Computed values

copper gallium aluminum selenide Cu₂GaAlSe₄ in Aem2
functional: HSE06
calculated energy gap: 0.83 eV
experiment: CuAl0.5Ga0.5Se2 (alloy): band gap = 2.21 eV (single crystal, 10 K, from A exciton series, wavelength-modulated reflectivity)

CsKAg2O4 in C2, -3% biaxial strain in the (001) plane, other dimensions held
functional: B3PW91
calculated energy gap: 3.13 eV

hafnium palladium silicide Hf₂PdSi₂ in Immm
functional: r²SCAN
calculated energy gap: 0.00 eV

rutile germania in P4₂/mnm, +1.5% shear strain between [001] and [110]
functional: PBEsol
calculated energy gap: 1.56 eV
experiment: unstrained GeO2 (rutile, P42/mnm): band gap = 4.68 eV

tetragonal neodymium vanadate, on the r2SCAN structure
functional: HSE06
remark: 4f levels left out
calculated energy gap: 4.48 eV
experiment: optical gap = 3.72 eV (at room temperature, by reflectance and optical absorption, on a single crystal)

Al1 I8 Ni8 O48 Pb7 in P1
functional: HSE06
calculated energy gap: 1.78 eV

Ac2 As1 P1 in P6₃/mmc
functional: HSE06
calculated energy gap: 0.56 eV

yttrium aluminum hafnium nitride YAl₃Hf₂N₄ in Cm
functional: rVV10
calculated energy gap: 0.00 eV

O5 Pd1 S2 in C2/c, +2.4% biaxial strain in the (010) plane, other dimensions held
functional: GW (G₀W₀@PBEsol)
calculated energy gap: 2.61 eV

1T-palladium diselenide(112̄0) surface, 9.4 Å film
functional: HISS
calculated energy gap: 0.00 eV
experiment: bulk PdSe2 (Pbca): band gap = 0.4 eV (thermal gap)

lead actinium iron oxide Pb₂AcFeO₆ in R3
functional: HSE06
calculated energy gap: 2.18 eV

potassium tellurate in I4̄2m
functional: HSE12s
calculated energy gap: 5.25 eV

Ca-Zr-Ir compound CaZrIr₄ in F4̄3m
functional: r²SCAN
calculated energy gap: 0.00 eV

Al1 As2 In2 P1 in P3m1, at 1.5 GPa
functional: SCAN
calculated energy gap: 0.90 eV

bismuth(III) oxide in Pccn
functional: HSE06
calculated energy gap: 3.19 eV
experiment: Bi2O3 (tetragonal): band gap = 2.78 eV

Cl12 Mn1 Rb4 Sb1 in P4/mmm
functional: HSE06
calculated energy gap: 1.01 eV

Ag3NbO4 in Pmn21
functional: HSE06
calculated energy gap: 2.50 eV

Gd(C₂O₄)Cl·3H₂O in P2₁/c
functional: HSE06
calculated energy gap: 5.05 eV

K₂CrCl₅·H₂O in Pnma
functional: HSE06
calculated energy gap: 4.30 eV

olivine-type magnesium thioaluminate
functional: r²SCAN
calculated energy gap: 3.53 eV
experiment: optical gap = 4.33 eV (at 13 K, by optical absorption, on a single crystal)

Ca5 F1 Sb3 in I4/mcm
functional: HSE06
calculated energy gap: 1.00 eV

lithium bismuthate in R3̄
functional: G0W0 with spin-orbit coupling
calculated energy gap: 2.96 eV
experiment: LiBiO3 (Pccn): optical gap = 1.7 eV (diffuse reflectance)

As2 S6 Sn1 in R3
functional: HSE06
calculated energy gap: 1.79 eV

rhombohedral molybdenum disulphide, start: r²SCAN
functional: GW (G₀W₀@r2SCAN)
calculated energy gap: 1.15 eV

KLi3Ni4F12 in Im-3
functional: HSE06
calculated energy gap: 6.34 eV

calcium chromium nitride Ca₂CrN₃ in P1̄
functional: HSE06
calculated energy gap: 2.05 eV

SrSn3O7 in P-1
functional: HSE06
calculated energy gap: 2.38 eV

potassium silver technetium chloride KAgTcCl₆ in P3̄1c
functional: HSE06
calculated energy gap: 2.63 eV

V3Mo3Si2 in R32, (10-10) surface, 5.8 Å film
functional: r²SCAN
calculated energy gap: 0.00 eV

RuAsTe in P21/c
functional: an optimally tuned hybrid with spin-orbit coupling
calculated energy gap: 1.08 eV

calcium lead sulfide Ca₅PbS₆ in C2/m
functional: r²SCAN
calculated energy gap: 2.83 eV

cesium yttrium mercury bromide CsYHgBr₆ in P312, at 1 GPa
functional: PBEsol
calculated energy gap: 1.95 eV